compound; symmetry; case; functional; remark; result; expt.
In4AlP3Sb2; #44; on the lattice of In4AlAs3Sb2; MACE-MPA-0 (machine-learned potential); -; "shear modulus (Hill average) 23.04 GPa; Young's modulus (Hill average) 58.29 GPa; Poisson's ratio (Hill average) 0.265; longitudinal speed of sound in a polycrystal 4.030 km/s; transverse speed of sound in a polycrystal 2.278 km/s; elastic Debye temperature 240.7 K"; -
Ti2WPd; P4/mmm; -; EAM (force field); -; "shear modulus (Hill average) 60.01 GPa; Young's modulus (Hill average) 162.6 GPa; elastic constant C11 247.5 GPa; elastic constant C12 156.4 GPa; elastic constant C13 171.3 GPa; elastic constant C33 199.6 GPa"; -
Hf2ZrSiS8; #111; -; DFT (PBEsol); -; "shear modulus (Hill average) 28.88 GPa; Young's modulus (Hill average) 79.82 GPa; elastic constant C11 170.9 GPa; elastic constant C12 90.27 GPa; elastic constant C13 81.13 GPa"; -
HfRh2Zn; #123; -; PET-MAD-S 1.6 (machine-learned potential); -; "shear modulus (Hill average) 81.55 GPa; Young's modulus (Hill average) 214.2 GPa; elastic constant C11 260.0 GPa; elastic constant C12 138.0 GPa; elastic constant C13 159.5 GPa; elastic constant C33 296.2 GPa"; -
Ta4Mo; R-3m; -; SevenNet-l3i5 (machine-learned potential); -; "shear modulus (Hill average) 28.59 GPa; Young's modulus (Hill average) 82.02 GPa; elastic constant C11 243.3 GPa; elastic constant C12 191.0 GPa; elastic constant C13 187.9 GPa; elastic constant C33 256.8 GPa"; -
Hg2GeSiAs4; #39; -; PET-OMAD-S (machine-learned potential); -; "shear modulus (Hill average) 23.54 GPa; Young's modulus (Hill average) 62.48 GPa; highest zone-centre vibration of the computed cell 388.2 cm⁻¹; energy relative to the I-4 order 35.60 meV/atom; Poisson's ratio (Hill average) 0.327; longitudinal speed of sound in a polycrystal 3.687 km/s"; -
SrSn2Se3; #164; -; SevenNet-0 (machine-learned potential); -; "shear modulus (Hill average) 19.03 GPa; Young's modulus (Hill average) 49.87 GPa; elastic constant C11 68.36 GPa; elastic constant C12 27.49 GPa; elastic constant C13 36.19 GPa; elastic constant C33 57.69 GPa"; -
CoAl4; R-3m; -; PET-OMat-S (machine-learned potential); -; "shear modulus (Hill average) 36.88 GPa; Young's modulus (Hill average) 98.50 GPa; elastic constant C11 147.5 GPa; elastic constant C12 68.74 GPa; elastic constant C13 76.70 GPa; elastic constant C33 159.8 GPa"; -
ZrV4Mo; #216; -; PET-MAD-S 1.6 (machine-learned potential); -; "shear modulus (Hill average) 58.07 GPa; Young's modulus (Hill average) 154.8 GPa; elastic constant C11 241.0 GPa; elastic constant C12 111.0 GPa; elastic constant C44 53.86 GPa; Poisson's ratio (Hill average) 0.333"; -
MgCd2Te3; Imm2; -; r2SCAN meta-GGA; -; "shear modulus (Hill average) 13.92 GPa; Young's modulus (Hill average) 37.39 GPa; Poisson's ratio (Hill average) 0.343; longitudinal speed of sound in a polycrystal 3.401 km/s; transverse speed of sound in a polycrystal 1.662 km/s"; -
MgSc2Ni; #123; -; PET-OMat-S (machine-learned potential); -; "shear modulus (Hill average) 31.74 GPa; Young's modulus (Hill average) 81.32 GPa; elastic constant C11 125.0 GPa; elastic constant C12 40.93 GPa; elastic constant C13 49.10 GPa; elastic constant C33 61.53 GPa"; -
CuAlS2; #5; -; PET-OMAD-S (machine-learned potential); -; "shear modulus (Hill average) 12.02 GPa; Young's modulus (Hill average) 31.92 GPa; Poisson's ratio (Hill average) 0.328; longitudinal speed of sound in a polycrystal 3.858 km/s; transverse speed of sound in a polycrystal 1.951 km/s; elastic Debye temperature 238.6 K"; -
Zr6Al2GaN3; C2/m; -; SevenNet-0 (machine-learned potential); -; "shear modulus (Hill average) 42.64 GPa; Young's modulus (Hill average) 116.0 GPa; highest zone-centre vibration of the computed cell 456.3 cm⁻¹; energy of mixing from Zr2GaN and Zr2AlN in the R-3m structure 2.208 meV/atom; Poisson's ratio (Hill average) 0.360; longitudinal speed of sound in a polycrystal 5.743 km/s"; -
ScMn5; #216; -; PET-OMat-S (machine-learned potential); not the ground state; "shear modulus (Hill average) 47.13 GPa; Young's modulus (Hill average) 126.5 GPa; elastic constant C11 199.8 GPa; elastic constant C12 101.0 GPa; elastic constant C44 45.69 GPa; Poisson's ratio (Hill average) 0.343"; -
AgAuZnGeTe4; I-4; -; PET-OMAD-S (machine-learned potential); -; "shear modulus (Hill average) 14.82 GPa; Young's modulus (Hill average) 40.46 GPa; elastic constant C11 61.92 GPa; elastic constant C12 43.98 GPa; elastic constant C13 43.79 GPa; elastic constant C33 64.33 GPa"; -
hcp Cu; -; -; PET-OMAD-S (machine-learned potential); -; "shear modulus (Hill average) 53.01 GPa; Young's modulus (Hill average) 142.4 GPa; elastic constant C11 226.8 GPa; elastic constant C12 132.7 GPa; elastic constant C13 93.06 GPa; elastic constant C33 267.1 GPa"; Cu (Fm-3m): shear modulus = 48.3 GPa (293 K, isotropic aggregate), Young's modulus = 124 GPa (wire)
bcc Li; -; -; PET-OMat-S (machine-learned potential); -; "shear modulus (Hill average) 3.77 GPa; Young's modulus (Hill average) 10.32 GPa; elastic constant C11 13.96 GPa; elastic constant C12 12.72 GPa; elastic constant C44 9.79 GPa; Poisson's ratio (Hill average) 0.369"; shear modulus = 4.2 GPa (β (bcc, A2)), Young's modulus = 11.7 GPa (bcc), C11 = 13.5 GPa (cubic, single crystal, 298 K, adiabatic), C12 = 11.3 GPa (single crystal, 298 K), C44 = 8.89 GPa (bcc, single crystal, 298 K), Poisson's ratio = 0.362 (bcc, 298 K, annealed)
Al2In4PAs5; #1; -; PET-OMAD-S+D3(BJ) (machine-learned potential); -; "shear modulus (Hill average) 28.07 GPa; Young's modulus (Hill average) 73.53 GPa; highest zone-centre vibration of the computed cell 408.9 cm⁻¹; energy of mixing from In6PAs5 and Al6PAs5 in the R3 structure 3.239 meV/atom; Poisson's ratio (Hill average) 0.310; Vickers hardness (empirical estimate) 4.238 GPa"; -
CsNaAuBi; #40; -; PET-OMAD-S (machine-learned potential); -; "shear modulus (Hill average) 8.29 GPa; Young's modulus (Hill average) 21.26 GPa; Poisson's ratio (Hill average) 0.282; longitudinal speed of sound in a polycrystal 2.081 km/s; transverse speed of sound in a polycrystal 1.147 km/s; elastic Debye temperature 114.2 K"; -
CaOsO4; #88; -; SevenNet-0 (machine-learned potential); -; "shear modulus (Hill average) 36.16 GPa; Young's modulus (Hill average) 94.01 GPa; Poisson's ratio (Hill average) 0.300; longitudinal speed of sound in a polycrystal 4.596 km/s; transverse speed of sound in a polycrystal 2.457 km/s; elastic Debye temperature 342.3 K"; -
Ga2Al3P2As3; #160; -; GFN1-xTB (tight binding); -; "shear modulus (Hill average) 32.55 GPa; Young's modulus (Hill average) 83.73 GPa; elastic constant C11 115.9 GPa; elastic constant C12 43.69 GPa; elastic constant C13 35.99 GPa; elastic constant C33 124.1 GPa"; -
RbKH2S2O6; #2; 2 + 2 superlattice; MACE-MPA-0+D3(BJ) (machine-learned potential); -; "shear modulus (Hill average) 12.01 GPa; Young's modulus (Hill average) 30.29 GPa; Poisson's ratio (Hill average) 0.261; longitudinal speed of sound in a polycrystal 3.722 km/s; transverse speed of sound in a polycrystal 2.117 km/s; elastic Debye temperature 285.4 K"; -
WRh7; Fm-3m; -; GFN1-xTB (tight binding); -; "shear modulus (Hill average) 102.2 GPa; Young's modulus (Hill average) 264.3 GPa; elastic constant C11 328.1 GPa; elastic constant C12 156.1 GPa; elastic constant C44 114.6 GPa; Poisson's ratio (Hill average) 0.294"; -
SbP3Se6; #11; -; PET-OMat-S+D3(BJ) (machine-learned potential); -; "shear modulus (Hill average) 10.70 GPa; Young's modulus (Hill average) 28.39 GPa; Poisson's ratio (Hill average) 0.327"; -
Co2AuSn4; #166; -; PET-OMat-S (machine-learned potential); -; "shear modulus (Hill average) 37.64 GPa; Young's modulus (Hill average) 99.52 GPa; elastic constant C11 134.7 GPa; elastic constant C12 72.33 GPa; elastic constant C13 65.85 GPa; elastic constant C33 163.3 GPa"; -
GdTiO3; #194; -; MACE-MPA-0 (machine-learned potential); -; "shear modulus (Hill average) 50.76 GPa; Young's modulus (Hill average) 137.8 GPa; elastic constant C11 212.1 GPa; elastic constant C12 136.3 GPa; elastic constant C13 127.1 GPa; elastic constant C33 240.9 GPa"; -
Cd2Ir2Al3Sn; #8; -; PET-MAD-S 1.6 (machine-learned potential); -; "shear modulus (Hill average) 36.78 GPa; Young's modulus (Hill average) 98.07 GPa; highest zone-centre vibration of the computed cell 332.8 cm⁻¹; energy of mixing from CdIrSn2 and CdIrAl2 in the Cmcm structure -4.311 meV/atom; Poisson's ratio (Hill average) 0.333; longitudinal speed of sound in a polycrystal 3.978 km/s"; -
Ti2MnFeIr2Al2; #115; -; r2SCAN+rVV10; doubtful; "shear modulus (Hill average) 72.58 GPa; Young's modulus (Hill average) 190.4 GPa; elastic constant C11 308.5 GPa; elastic constant C12 48.98 GPa; elastic constant C13 151.2 GPa; elastic constant C33 199.1 GPa"; -
Sc3Ru2Co; #65; -; SevenNet-0 (machine-learned potential); -; "shear modulus (Hill average) 37.89 GPa; Young's modulus (Hill average) 104.5 GPa; Poisson's ratio (Hill average) 0.379; longitudinal speed of sound in a polycrystal 5.365 km/s; transverse speed of sound in a polycrystal 2.369 km/s; elastic Debye temperature 314.4 K"; -
PbSn3Se4; #65; -; DFT (PBEsol); -; "shear modulus (Hill average) 30.64 GPa; Young's modulus (Hill average) 77.62 GPa; Poisson's ratio (Hill average) 0.267; longitudinal speed of sound in a polycrystal 3.761 km/s; transverse speed of sound in a polycrystal 2.121 km/s; elastic Debye temperature 234.8 K"; -
Ba2La2O5; #14; -; SevenNet-l3i5 (machine-learned potential); -; "shear modulus (Hill average) 35.75 GPa; Young's modulus (Hill average) 92.03 GPa; Poisson's ratio (Hill average) 0.287; longitudinal speed of sound in a polycrystal 4.386 km/s; transverse speed of sound in a polycrystal 2.397 km/s; elastic Debye temperature 299.5 K"; -
corundum-type Ga2O3; -; -; PET-OMAD-S (machine-learned potential); -; "shear modulus (Hill average) 92.54 GPa; Young's modulus (Hill average) 242.3 GPa; elastic constant C11 373.5 GPa; elastic constant C12 165.6 GPa; elastic constant C13 127.8 GPa; elastic constant C33 323.8 GPa"; "Ga2O3 (R-3c): Young's modulus = 283.4 GPa (film, (0001) face, nanoindentation); Ga2O3 (β, C2/m): shear modulus = 88 GPa (Voigt average from measured single-crystal stiffnesses)"